Task: estimate the DFT (PBE) result for Gd2PtHfO4 (space group P4/mmm).
Answer: V/N 15.2 Å³/atom

Task: estimate the DFT (PBE) result for Y2RuGa6 (space group Fm-3m).
Answer: V/N 18.8 Å³/atom

Q: What does DFT (r2SCAN) give for Pd2AuCdTl2 (space group Cmmm) (no spin)?
A: The V/N is 22.0 Å³/atom.

In the lab, MgS (Fm-3m) shows a volume of 17.61 Å³/atom (diffraction).
Task: estimate the r2SCAN+rVV10 result for wurtzite MgS (space group P6_3mc).
Answer: V/N 22.5 Å³/atom